Crystal  Symmetry  Case  experimental value  Theory  Remark  Result
kotulskite (palladium monotelluride)  -  interstitial palladium (Pd_i) diffusion, path: the easiest  -  r²SCAN on a learned potential's paths  -  barrier height for migration 0.35 eV
LaAg4  #139  -  -  DFT (r2SCAN)  -  first-neighbor distance r(Ag–Ag) 2.65 Å; NN La–Ag separation 3.18 Å
EuCuScTe3  #63  -  -  hybrid DFT (HSE06)  -  calculated Eg (direct) 0.95 eV
Mn(HSO4)2·H2O  P21/c  -  -  r²SCAN+U+rVV10  -  total magnetic moment per atom 0.00 μ_B/atom
Ca2Ag5Al5  #47  -  -  DFT (r2SCAN)  -  Ca 3d PDOS at EF (states/eV/Ca atom) 0.43; Ag 4d PDOS at EF (states/eV/Ag atom) 0.052; Al 3p PDOS at EF (states/eV/Al atom) 0.37
Ba2MgH6  P-3m1  (01-11) surface, ending in 2 H over H, from the bulk band edges  -  DFT (r2SCAN)  -  CBM depth below vacuum 1.61 eV
full-Heusler Ru2VGe  -  -  -  DFT (r2SCAN)  -  reflectance at a wavelength of 450 nm 58 %; reflectance at a wavelength of 550 nm 58 %; reflectance at a wavelength of 633 nm 55 %; reflectance at a wavelength of 650 nm 54 %
MgS/Zn0.5625Mg0.4375S0.6875Se0.3125 on MgS(001)  -  -  -  HSE06 + spin-orbit coupling  -  conduction band offset of Zn0.5625Mg0.4375S0.6875Se0.3125 with respect to MgS -0.318 eV; valence band offset of MgS with respect to Zn0.5625Mg0.4375S0.6875Se0.3125 -0.968 eV; calculated band gap of MgS 4.539 eV; calculated band gap of Zn0.5625Mg0.4375S0.6875Se0.3125 3.253 eV
AmOBr  P4/nmm  at 600 K  -  r²SCAN+rVV10  -  median mean free path of heat carriers 8.6 nm; median vg of heat-carrying phonons 2.0 km s⁻¹; median relaxation time of heat-carrying phonons 4.9 ps
diopside (CaMgSi2O6)  C2/c  Si vacancy, in the growth that favours it most  -  r²SCAN with HSE06 band edges  -  defect formation energy at mid-gap 4.15 eV
Tl2Cr2TiSe6  C2/m  -  -  r²SCAN+rVV10 shifted to the HSE06 gap  -  n (λ = 589 nm, E at 29° to a) 3.52; refractive index at 589 nm at 44° to the c axis 3.64; refractive index n along [010] at λ = 589 nm 3.90
calcium metavanadate  #12  hole carriers  -  r²SCAN + spin-orbit coupling  The holes are so heavy that they may hop rather than move in bands, which the calculation assumes  Seebeck coefficient at 900 K and a carrier concentration of 1e+18 cm⁻³ 890 μV K⁻¹; Seebeck coefficient at 900 K and a carrier concentration of 1e+19 cm⁻³ 692 μV K⁻¹; Seebeck coefficient at 900 K and a carrier concentration of 1e+20 cm⁻³ 493 μV K⁻¹; Seebeck coefficient at 900 K and a carrier concentration of 1e+21 cm⁻³ 295 μV K⁻¹
BaAl2Se2Te2  #66  -  -  MACE-MPA-0 (machine-learned potential)  -  mean atomic volume 34.0 Å3/atom
Mg7NiO8  #123  -  -  r²SCAN+U  -  effective mass of electrons in the (001) plane 2.1 m₀
Mg3Rh2Ga3  #63  -  -  DFT (r2SCAN)  -  ωp 4.18 eV; root-mean-square Fermi velocity 4.99 ×10⁵ m/s; figure of merit ρ0λ 16.2 ×10⁻¹⁶ Ω m²; minimum plasma frequency 3.39 eV; ωp,max 5.12 eV; ρ × λ (best axis) 14.3 ×10⁻¹⁶ Ω m²
chalcopyrite ZnSnP2  I-42d  -  -  r²SCAN with HSE06 band edges  -  p-type Fermi-level pinning energy relative to the valence band maximum 0.00 eV; n-type pinning energy below the conduction band minimum 0.18 eV
BaBiO(BO3)  #62  -  -  GW (G0W0 from r²SCAN)  -  calculated energy gap 5.72 eV
Ca3In  #194  -  -  DFT (r2SCAN)  -  NN Ca–In separation 3.45 Å
δ-NaAsSe2  -  on the r2SCAN+rVV10 structure  NaAsSe2 (Pc): band gap = 1.75 eV (powder, optical absorption edge)  HSE06 with spin-orbit coupling  -  calculated Eg (direct) 1.62 eV
PdGeS3  C2/m  electrons  -  HSE06 + spin-orbit coupling  -  Seebeck coefficient at room temperature and a carrier concentration of 1e+18 cm⁻³ -497 μV K⁻¹; Seebeck coefficient at room temperature and a carrier concentration of 1e+19 cm⁻³ -302 μV K⁻¹; Seebeck coefficient at room temperature and a carrier concentration of 1e+20 cm⁻³ -132 μV K⁻¹; Seebeck coefficient at room temperature and a carrier concentration of 1e+21 cm⁻³ -49 μV K⁻¹
ordered MgPb2S1.5Se1.5  #8  -  -  DFT-PBEsol  -  min. optical phonon freq. at Γ (imag. as negative) 41.59 1/cm
Ag5Zn4Ga  P4/mmm  -  -  DFT (r2SCAN)  -  ε″ (interband, 3 eV) 9.2; ε″ (interband, 5 eV) 3.0
ordered YMg0.5Zn1.5Pt2  #115  -  -  DFT (r2SCAN)  -  EFG Vzz (Y) 3.81 ×10²¹ V/m²; EFG asymmetry (Y) 0.02; EFG Vzz (Mg) -0.45 ×10²¹ V/m²; EFG asymmetry (Mg) 0.00; Mg quadrupolar coupling magnitude 2.17 MHz; highest zero-field quadrupole resonance frequency of the Mg nuclei 0.650 MHz
ordered ScSe0.2S0.8  #166  -  -  linear response in r²SCAN  -  r2SCAN electron-phonon coupling constant λ including any spin-orbit correction 0.84